Q: What does DFT-r2SCAN give for CaAgAu₂ (Cmcm)?
A: The plasma frequency is 5.63 eV, the rms Fermi velocity is 8.93 ×10⁵ m/s, the resistivity times mean free path is 14.6 ×10⁻¹⁶ Ω m², the lowest plasma frequency is 5.38 eV, the highest plasma frequency is 5.97 eV and the resistivity times mean free path along best axis is 13.1 ×10⁻¹⁶ Ω m².

Task: estimate the DFT-r2SCAN result for Li₂Cu₂ZrS₄ (C2/m).
Answer: field gradient Vzz (Li) 0.122 ×10²¹ V/m², field gradient's asymmetry (Li) 0.12, quadrupole coupling size (Li) 0.118 MHz, highest NQR line (Li) 0.059 MHz, field gradient Vzz (Cu) 0.92 ×10²¹ V/m² and field gradient's asymmetry (Cu) 0.64

Q: What does DFT-r2SCAN give for MnAlGe (Pnma)?
A: The largest spin moment within a sphere is 3.09 μB and the best other order less best altermagnet is -170 meV per magnetic atom.
In the lab, MnAlGe (P4/nmm) shows an ordered moment of 1.4 μB (powder, for Mn, neutron diffraction).

Q: What does r²SCAN+SOC give for Rb2PtTe2 (Immm) (remark: The undoped crystal's own electrons and holes change the coefficient by 10 μV/K or more up to 10¹⁹ per cm³ at 900 K, and the second set's often at heavier doping and lower temperature too. Those values hang on the gap, and on giving electrons and holes the same relaxation time. r2SCAN usually makes a gap too narrow. HSE06 gives these bands a gap of 1.57 eV)?
A: The undoped Seebeck coefficient (a, 600 K) is -455 μV/K, the undoped Seebeck coefficient (a, 900 K) is -317 μV/K, the undoped Seebeck coefficient (b, 600 K) is -700 μV/K, the undoped Seebeck coefficient (b, 900 K) is -519 μV/K, the undoped Seebeck coefficient (c, 600 K) is -262 μV/K and the undoped Seebeck coefficient (c, 900 K) is -60 μV/K.

Task: estimate the DFT-HSE06 result for Ba₃Ta₄O₁₂ (P6̄m2).
Answer: theoretical band gap 1.3 eV

Q: What does r²SCAN+rVV10 give for a Pb dopant on an In site in InGa₄BAs₆ (P4̄m2) (1 of 4 replaced)?
A: The substitution energy is 1.6 eV.

Q: What does DFT-r2SCAN give for Na₂SiAs₂ (Ibam)?
A: The mean electron mass is 0.71 m_e.

Task: estimate the OFR2 result for Ba₂Li (I4/mcm).
Answer: density of states within about 0.2 eV of the Fermi level 1.490 states/eV per atom

Task: estimate the DFT-HSE06 result for a random solid solution of Ge₁₋ₓSnₓ (x = 0.111) (Fd3̄m).
Answer: gaps to the conduction edge at other points (L) 0.62 eV

Task: estimate the r²SCAN+U result for Sr₂NiAsO₆ (Fm3̄m).
Answer: log moment slope with log volume 0.06 and hydrostatic bulk modulus 141 GPa

Q: What does r²SCAN with HSE06 band edges give for a Tb dopant on a Mg site in Mg₅Se₄S (Immm) (Wyckoff position 4i (0, 0, 0.41), at the chemical potential limit that most favours the defect)?
A: The formation energy with Fermi level at valence band top (charge +1) is -1.93 eV and the formation energy with Fermi level at valence band top (charge 0) is 0.75 eV.

Q: What does DFT-r2SCAN give for SrEr₂O₄ (Pnma)?
A: The volume is 14 Å³/atom.

Task: estimate the DFT-r2SCAN result for MnFe₄SiB₂ (I4/mcm).
Answer: electrons per atom (filled shells, Mn 3d) 5.8, band centre from the Fermi level (filled shells, Mn 3d) -2.66 eV, electrons per atom (filled shells, Fe 3d) 6.8, band centre from the Fermi level (filled shells, Fe 3d) -2.89 eV, electrons per atom (filled shells, Si 3p) 3.2 and band centre from the Fermi level (filled shells, Si 3p) -4.67 eV

Task: estimate the DFT-HSE06 result for C18H10N4O4Zn (P-1).
Answer: theoretical band gap 3.7 eV

Q: What does r²SCAN+rVV10 shifted to the HSE06 gap give for PuCl₂F₂ (Cmmm)?
A: The onset of direct absorption at 1 per μm is 3.14 eV, the theoretical onset above band gap is 0.17 eV, the onset of direct absorption at 10 per μm is 4.43 eV, the direct absorption at 589 nm is 0.00 per μm and the efficiency of an ideal solar cell 0.5 μm thick by direct absorption is 2.8 %.

Task: estimate the r²SCAN+rVV10 with HSE06 band edges result for BaS(100)/InAs(110).
Answer: valence offset (film less substrate) -0.795 eV and conduction offset (film less substrate) 1.98 eV

Task: estimate the r²SCAN+U result for BiCr(SeO₃)₃ (P2₁2₁2₁).
Answer: quadrupole coupling size (Cr) 7.46 MHz and highest NQR line (Cr) 3.83 MHz

Q: What does r²SCAN+rVV10 give for BaAsSe₃ (Pna2₁)?
A: The band centre from the Fermi level (filled shells, Se 4p) is -1.98 eV.

Task: estimate the r²SCAN+rVV10 result for MgAl₂Te₄ (Pna2₁).
Answer: net moment 0.0 μB/atom

Task: estimate the DFT-r2SCAN result for LaNiAs (P6̄m2).
Answer: mean interband ε2 from 800 to 2500 nm 17

Task: estimate the DFT-r2SCAN result for CaNi₂Ir₃ (P6/mmm).
Answer: quadrupole coupling size (Ni) 3.08 MHz and highest NQR line (Ni) 1.54 MHz

Task: estimate the r²SCAN+rVV10 result for La₄SnSbN (Cmcm).
Answer: electrons per atom (filled shells, La 5d) 1.9, band centre from the Fermi level (filled shells, La 5d) -2.19 eV, electrons per atom (filled shells, La 4f) 0.2, band centre from the Fermi level (filled shells, La 4f) -1.99 eV, electrons per atom (filled shells, Sn 5s) 1.4 and band centre from the Fermi level (filled shells, Sn 5s) -7.00 eV

Task: estimate the DFT-PBEsol result for a (1 0 0) slab of Y₂RuF₂ (I4/mmm) (thickness t = 7.0 Å).
Answer: surface energy 1.2 J/m2

Task: estimate the r²SCAN+rVV10 result for KCdBr2F (P21/m).
Answer: hole mass (along b) 0.79 m_e and hole mass (at 2° from [101]) 1.9 m_e

Task: estimate the N12 result for Ga2InAsSb2 (Imm2).
Answer: bulk modulus 51 GPa

Q: What does an estimate of Ce³⁺'s light (r²SCAN+U ΔSCF and a learned potential's force constants) give for YAlO3 (Ia-3)?
A: The estimated Stokes shift of Ce³⁺ is 0.28 eV.

Q: What does DFT-r2SCAN give for Mg₁₄ZrNi (P6̄m2)?
A: The unscreened plasma energy of free electrons is 3.58 eV, the least unscreened plasma energy over polarisations is 2.29 eV, the lowest plasmon is 11.65 eV, the plasmonic quality −ε1/ε2 at 633 nm is 0.88, the sunlight absorbed by an opaque piece is 25 % and the daylight through a 10 nm film is 20 %.

Q: What does SCAN give for hexagonal ZrO (P6̄2m)?
A: The density of states within about 0.2 eV of the Fermi level is 0.030 states/eV per atom.

Q: What does DFT-r2SCAN give for Y₃Cu₂Au (P4/mmm)?
A: The reflectance (450 nm) is 30 %, the reflectance (550 nm) is 37 %, the reflectance (633 nm) is 53 % and the reflectance (650 nm) is 57 %.

Q: What does SevenNet-0 (machine-learned potential) give for Al₂GeSe (I4̄2d) (-1.6% (001) biaxial strain)?
A: The volume is 24 Å³/atom.

Q: What does DFT-HSE06 give for Nd₂NiO₄ (I4/mmm) (remark: 4f levels left out)?
A: The theoretical least direct gap is 3.11 eV.

Q: What does MACE-MPA-0 (machine-learned potential) give for NbCuB (P6̄2m)?
A: The lowest optical phonon at the zone centre (negative if imaginary) is 116.5 cm⁻¹.